MnNa₆S₄ (P6₃mc) by r2SCAN => volume 22 A^3/atom; vs experimental value: volume = 22.37 Å³/atom (diffraction)
CeRu4As12 (Im-3) by r2SCAN => Ru–As nearest-neighbor distance 2.45 Å, Ce–As nearest-neighbor distance 3.24 Å
Rh₂CuO₄ (Fd3̄m) by r2SCAN+U => electron occupation of the 3d subshell per copper atom 9.6, centroid of the occupied Cu 3d PDOS (E_F = 0) -1.90 eV, electron occupation of the 4d subshell per rhodium atom 7.2, centroid of the occupied Rh 4d PDOS (E_F = 0) -2.69 eV, electron occupation of the 2p subshell per oxygen atom 4.9, centroid of the occupied O 2p PDOS (E_F = 0) -4.89 eV
KLi2As (Pmmn) by r2SCAN => rms vibrational amplitude of As in the a direction at 298 K 0.095 Å, root mean square displacement (RMSD) of As along the crystallographic b axis at 298 K 0.114 Å, 298 K rms displacement ⟨u_c²⟩^(1/2) of arsenic atoms 0.147 Å
(010)-oriented MgBa₄Si₂N₆ surface (Fddd), terminated by N over Ba₄MgSi₂N₄ by r2SCAN => surface energy 0.8 J m⁻²
MnAg2Au (I-4m2) by r2SCAN => plasma energy 5.87 eV, rms Fermi velocity ⟨v_F²⟩^(1/2) 8.22 ×10⁵ m/s, product of electrical resistivity ρ and carrier mean free path λ 12.1 ×10⁻¹⁶ Ω m², minimum plasma frequency 5.77 eV, maximum plasma frequency 6.07 eV, resistivity–mean free path product along the best axis 11.4 ×10⁻¹⁶ Ω m²
WS₂(0001)/NaF(100) heterointerface by r2SCAN+rVV10 with HSE06 band edges => valence-band offset (WS₂ minus NaF) 3.10 eV, conduction-band offset (WS₂ minus NaF) -4.23 eV
Rh4PdIn5 (P4/mmm) by r2SCAN => average partial charge on rhodium by Bader partitioning -0.69 e, average partial charge on palladium by Bader partitioning -0.60 e, average partial charge on indium by Bader partitioning 0.68 e
Ga₃Ag₂La₃ (Cmcm) by r2SCAN => calculated VBM–CBM gap 0.0 eV
SnMnRb₂S₄ (I4̄) by HSE06 => calculated smallest direct gap 2.83 eV, calculated energy gap including spin-orbit interaction 2.83 eV
Rh₃NiMg₈ (C2/m) by r2SCAN => near-Fermi-level density of states (DOS, window half-width ≈ 0.4 eV) 0.320 states/eV per atom, maximum phonon frequency at Γ (simulation cell) 327.6 cm⁻¹, mixing energy relative to Mg₂Rh and Mg₂Ni in the I4/mmm structure -4.689 meV/atom
germanium diphosphide (Pa3̄) by r2SCAN => volumetric mass density 4.21 g/cm^3, E_coh per atom 3.47 eV atom⁻¹, density of states at the Fermi level 0.215 per eV per atom
ZnCo₂Ta₂ (P4/mbm) by r2SCAN => interband contribution to ε_2 at 3 eV 23, interband contribution to ε_2 at 5 eV 12
CrErTeO₆ (P3̄1c) by r2SCAN+U and HSE06 => ion-clamped dielectric constant 3.82, ionic permittivity 7.92, refraction index 1.95, linear birefringence 0.158, reflectance R (hν < E_g) 0.104, electronic polarizability volume 12.5 Å³ per formula unit
Ba2ZnGeO (P21/m), at 300 K by r2SCAN+rVV10 => frequency ω at which the normalized cumulative κ_L reaches 50% 35 cm⁻¹, frequency ω at which the normalized cumulative κ_L reaches 90% 90 cm⁻¹
CsLiZn2H6 (C2/c) by r2SCAN => average Bader volume per Cs atom 41.4 Å³, average Bader volume per Li atom 3.7 Å³, average Bader volume per Zn atom 18.5 Å³, average Bader volume per H atom 13.0 Å³
Pt₄RhFe (Amm2) by r2SCAN (remark: doubtful) => frequency of the lowest Γ-point optical mode (negative values denote imaginary frequencies) 71.88 cm⁻¹
Al₅InP₄As₂ (P3m1) by GW (G0W0 from PBEsol) => calculated lowest direct bandgap 2.054 eV
CuRh₄La (P6̄m2) by r2SCAN => interband contribution to ε_2 at 0.5 eV 118, interband contribution to ε_2 at 0.75 eV 56, interband contribution to ε_2 at 1 eV 47, interband contribution to ε_2 at 1.25 eV 39, interband contribution to ε_2 at 1.5 eV 34, interband contribution to ε_2 at 2 eV 27
Mg8Pt2Sn (C2/m) by r2SCAN => interband contribution to ε_2 at 0.5 eV 75, interband contribution to ε_2 at 0.75 eV 52, interband contribution to ε_2 at 1 eV 39, interband contribution to ε_2 at 1.25 eV 32, interband contribution to ε_2 at 1.5 eV 27, interband contribution to ε_2 at 2 eV 21
SnInO₃ (P3̄1m), -2.4% biaxial strain in the (0001) plane, other dimensions held by r2SCAN => average distance from each atom to its closest neighbor 2.001 Å, smallest first-neighbour distance of oxygen 1.966 Å, maximum first-shell bond length around oxygen 2.139 Å
ZnCu₂Hf (P4/mmm) by MACE-MPA-0 (machine-learned potential) => volume 15 A^3/atom
Rh₂La₂H₅ (Imma) by r2SCAN => electron occupation of the 5d subshell per lanthanum atom 1.9, centroid of the occupied La 5d PDOS (E_F = 0) -3.58 eV, electron occupation of the 4f subshell per lanthanum atom 0.2, centroid of the occupied La 4f PDOS (E_F = 0) -2.67 eV, electron occupation of the 4d subshell per rhodium atom 8.4, centroid of the occupied Rh 4d PDOS (E_F = 0) -2.68 eV
PbTlPSe₄ (Pna2₁) by r2SCAN+rVV10 => electron density-of-states effective mass 0.41 mₑ, N_C (300 K) 6.6e+18 per cm³, E_CB2 − E_CB1 0.20 eV, hole mass 0.82 mₑ, m_h* (DOS) 2.1 mₑ, valence band effective density of states N_v at 300 K 7.8e+19 per cm³
Cmcm Hf3AlN(010) on F-43m CdTe(110) by r2SCAN+rVV10 (remark: this method failed a lab check: work of separation) => work of interfacial separation 2.11 J m⁻²
TiRbCsBr₆ (P312) by HSE06 => calculated smallest direct gap 2.89 eV, calculated energy gap including spin-orbit interaction 2.82 eV
BiTlRb₂Br₆ (P2₁/c) by r2SCAN+rVV10 => average partial charge on rubidium by Bader partitioning 0.86 e, average partial charge on thallium by Bader partitioning 0.68 e, average partial charge on bismuth by Bader partitioning 1.52 e, average partial charge on bromine by Bader partitioning -0.65 e
PdSrSi (P2₁3) by r2SCAN => λ 0.17, percentage of the electron-phonon coupling constant λ from the three lowest branches 16 %, superconducting critical temperature T_c 0.00 K, T_c^aniso 0.00 K, electronic specific heat coefficient γ including electron-phonon enhancement 1.6 mJ/(K² mol of formula units), electronic density of states N(E_F) for both spin directions 0.20 per eV per atom
amorphous Si3N4, Y on Si's site, mean over sites by HSE06 (remark: this method missed its lab check in oxides; a learned potential made the glass; only 3 of 6 sites gave a value) => E_vert(0→-1) referenced to the valence band maximum 1.81 eV, vertical CTL (0 → -1) depth from the CBM 2.42 eV
(100)-oriented hafnium monosulfide surface (I4₁md), 11.8 Å film by HSEsol => surface IP 4.3 eV
CrCa₂F₆ (P4₂/mnm) by r2SCAN+U => m_e* in the ab plane 4.2 mₑ, electron effective mass along c 4.9 mₑ
Ti3Zn2Ga (Cmmm), (131) surface by PBEsol => work function φ 4.4 eV